DFT results

Ca3Al2As4 (C2/c), +1.2% biaxial strain in the (010) plane; HSE06 hybrid DFT; wavenumber of the lowest-lying optical phonon at the Brillouin zone centre (negative if imaginary): 60.76 1/cm
BaLa2Hg3 (P4/mmm, tetragonal); HSEsol; wavenumber of the lowest-lying optical phonon at the Brillouin zone centre (negative if imaginary): 40.36 1/cm
CrNi5 (P-62m, hexagonal); SevenNet-l3i5 (machine-learned potential); wavenumber of the lowest-lying optical phonon at the Brillouin zone centre (negative if imaginary): 148.0 1/cm
2H-tungsten diselenide, pressurized to 0.5 GPa; rev-vdW-DF2; wavenumber of the lowest-lying optical phonon at the Brillouin zone centre (negative if imaginary): 23.92 1/cm; Tr(κL)/3 at 300 K: 35.34 W/(m K); in-plane (⊥ c) lattice thermal conductivity at 300 K: 51.31 W/(m K); lattice thermal conductivity in the c direction at 300 K: 3.387 W/(m K); lattice thermal conductivity (κxx + κyy + κzz)/3 at 300 K with one isotope per element: 37.95 W/(m K); vs observed: WSe2 (P63/mmc) at ambient pressure: thermal conductivity = 2.2 W/(m K) (along c, 295 K, time-domain thermoreflectance), thermal conductivity = 40 W/(m K) (in the basal plane, 295 K, time-domain thermoreflectance), thermal conductivity = 2 W/(m K) (along c, bulk)
ZnIn2SnN4 (I-4, tetragonal), sheared by +6.75% between the [100] and [001] axes; DFT (PBEsol) (remark: doubtful: differences from other cells or methods may come from unequal k-meshes, smearings or other settings); wavenumber of the lowest-lying optical phonon at the Brillouin zone centre (negative if imaginary): 123.1 1/cm
In3Al2GaSb6 (P31m, trigonal), +1.5% (0001) biaxial strain, out-of-plane dimension fixed; r2SCAN meta-GGA; wavenumber of the lowest-lying optical phonon at the Brillouin zone centre (negative if imaginary): 39.79 1/cm
ScNiRhSi2 (I-4m2, tetragonal); r2SCAN meta-GGA; wavenumber of the lowest-lying optical phonon at the Brillouin zone centre (negative if imaginary): 163.4 1/cm
graphite (carbon) (P6_3/mmc, hexagonal), +2% [1-100] uniaxial strain; DFT-LDA; wavenumber of the lowest-lying optical phonon at the Brillouin zone centre (negative if imaginary): 44.81 1/cm
w-aluminum nitride, (10-10) plane strained biaxially by -3.6%; DFT (PBEsol); wavenumber of the lowest-lying optical phonon at the Brillouin zone centre (negative if imaginary): 233.5 1/cm; Tr(κL)/3 at 300 K: 354.5 W/(m K); in-plane (⊥ c) lattice thermal conductivity at 300 K: 354.8 W/(m K); lattice thermal conductivity in the c direction at 300 K: 353.9 W/(m K); lattice thermal conductivity (κxx + κyy + κzz)/3 at 300 K with one isotope per element: 355.0 W/(m K); vs observed: AlN (P63mc): thermal conductivity = 2.5 W/(cm K) (single crystal, 300 K, grown by sublimation); unstrained AlN (P63mc): thermal conductivity = 180 W/(m K) (substrate ceramic); unstrained AlN (wurtzite, P63mc): thermal conductivity = 180 W/(m K) (ceramic)
LiInSSe (I2_12_12_1, orthorhombic), +3% [100] uniaxial strain, lateral dimensions fixed; DFT (PBEsol); wavenumber of the lowest-lying optical phonon at the Brillouin zone centre (negative if imaginary): 72.88 1/cm; orientationally averaged electronic relative permittivity εr,∞: 5.568; n_avg (long-wavelength limit, mean over directions): 2.360
Ga2AlPAs2 (P3m1, trigonal), (0001) plane strained biaxially by +0.75%; DFT (PBEsol); wavenumber of the lowest-lying optical phonon at the Brillouin zone centre (negative if imaginary): 56.34 1/cm; Tr(κL)/3 at 300 K: 30.21 W/(m K); in-plane (⊥ c) lattice thermal conductivity at 300 K: 33.18 W/(m K); lattice thermal conductivity in the c direction at 300 K: 24.27 W/(m K); lattice thermal conductivity (κxx + κyy + κzz)/3 at 300 K with one isotope per element: 30.64 W/(m K)
Ba2SrMg2Sb4 (C2/m, monoclinic); r2SCAN meta-GGA; wavenumber of the lowest-lying optical phonon at the Brillouin zone centre (negative if imaginary): 62.41 1/cm
In3AlAs2Sb2 (Pmm2), +3% uniaxial strain along [010], other dimensions held; PET-OMAD-S (machine-learned potential); wavenumber of the lowest-lying optical phonon at the Brillouin zone centre (negative if imaginary): 40.32 1/cm
Y2CN2O2 (P-3m1, trigonal), (0001) plane strained biaxially by -1.5%; r2SCAN meta-GGA; wavenumber of the lowest-lying optical phonon at the Brillouin zone centre (negative if imaginary): 118.8 1/cm; Tr(κL)/3 at 300 K: 11.46 W/(m K); in-plane (⊥ c) lattice thermal conductivity at 300 K: 13.26 W/(m K); lattice thermal conductivity in the c direction at 300 K: 7.869 W/(m K); lattice thermal conductivity (κxx + κyy + κzz)/3 at 300 K with one isotope per element: 11.46 W/(m K)
Hg2Zn3STe4 (R3m); PET-MAD-S 1.6 (machine-learned potential); wavenumber of the lowest-lying optical phonon at the Brillouin zone centre (negative if imaginary): 18.91 1/cm
SrZnCdF6 (P312, trigonal), (0001) plane strained biaxially by -1%; DFT (PBEsol); wavenumber of the lowest-lying optical phonon at the Brillouin zone centre (negative if imaginary): 61.68 1/cm; orientationally averaged electronic relative permittivity εr,∞: 2.349; n_avg (long-wavelength limit, mean over directions): 1.532; birefringence (ne − no): -0.039
Y2CuZnBi2O2 (P-4m2, tetragonal); DFT-LDA; wavenumber of the lowest-lying optical phonon at the Brillouin zone centre (negative if imaginary): 52.53 1/cm
HgZnSe2 (I-42d), at 4.5 GPa; MACE-MPA-0 (machine-learned potential); wavenumber of the lowest-lying optical phonon at the Brillouin zone centre (negative if imaginary): 21.36 1/cm
TaMo2CN2 (Cm); PET-OMat-S (machine-learned potential); wavenumber of the lowest-lying optical phonon at the Brillouin zone centre (negative if imaginary): 194.6 1/cm
RbLiCdO2 (C2/m), +2% biaxial strain in the (001) plane; DFT (PBEsol); wavenumber of the lowest-lying optical phonon at the Brillouin zone centre (negative if imaginary): 50.90 1/cm; orientationally averaged electronic relative permittivity εr,∞: 3.968; n_avg (long-wavelength limit, mean over directions): 1.992
Mg2RuGa3 (R-3m); DFT (PBEsol); wavenumber of the lowest-lying optical phonon at the Brillouin zone centre (negative if imaginary): 52.24 1/cm; ρph(300 K) in the ab plane: 27.88 μΩ cm; ρc (phonon-limited, 300 K): 30.47 μΩ cm; λep: 0.411; electron mean free path at 300 K: 6.164 nm
MnP-type nickel monosilicide, (100) plane strained biaxially by -1%; GFN1-xTB (tight binding) (remark: doubtful: it relaxed to a cell whose proportions differ from the given one's by over 8%); wavenumber of the lowest-lying optical phonon at the Brillouin zone centre (negative if imaginary): 78.74 1/cm
phosphorus trioxide (Fdd2, orthorhombic); DFT (PBEsol); wavenumber of the lowest-lying optical phonon at the Brillouin zone centre (negative if imaginary): 50.98 1/cm; orientationally averaged electronic relative permittivity εr,∞: 2.825; n_avg (long-wavelength limit, mean over directions): 1.681
Ba2LaNbO6 (I4/m, tetragonal); r2SCAN meta-GGA; wavenumber of the lowest-lying optical phonon at the Brillouin zone centre (negative if imaginary): -43.89 1/cm
NaLa2TaO6 (P21/c), +3% uniaxial strain along [100]; DFT (PBEsol); wavenumber of the lowest-lying optical phonon at the Brillouin zone centre (negative if imaginary): 52.90 1/cm; orientationally averaged electronic relative permittivity εr,∞: 4.570; n_avg (long-wavelength limit, mean over directions): 2.138
tantalum tetratelluride (P4/mcc, tetragonal), +1.6% [001] uniaxial strain; PET-OMAD-S (machine-learned potential); wavenumber of the lowest-lying optical phonon at the Brillouin zone centre (negative if imaginary): 67.62 1/cm
Co2Ni3Ag (P4/mmm, tetragonal); SevenNet-0 (machine-learned potential); wavenumber of the lowest-lying optical phonon at the Brillouin zone centre (negative if imaginary): 66.69 1/cm
YZrZn2 (Fm-3m); rev-vdW-DF2; wavenumber of the lowest-lying optical phonon at the Brillouin zone centre (negative if imaginary): 126.6 1/cm
MnNi5 (Cmmm, orthorhombic); MEAM (force field); wavenumber of the lowest-lying optical phonon at the Brillouin zone centre (negative if imaginary): 181.3 1/cm
Al3NbO7 (Cmcm, orthorhombic); DFT (PBEsol); wavenumber of the lowest-lying optical phonon at the Brillouin zone centre (negative if imaginary): -151.8 1/cm
ordered Cd0.25Hg0.25Zn0.5S (I-42m, tetragonal), fixed MgHgZn2S4 cell; r2SCAN meta-GGA; wavenumber of the lowest-lying optical phonon at the Brillouin zone centre (negative if imaginary): 46.79 1/cm; orientationally averaged electronic relative permittivity εr,∞: 6.141; n_avg (long-wavelength limit, mean over directions): 2.478
Pt2ZnGa2 (P-3m1); HSE06 hybrid DFT; wavenumber of the lowest-lying optical phonon at the Brillouin zone centre (negative if imaginary): 91.47 1/cm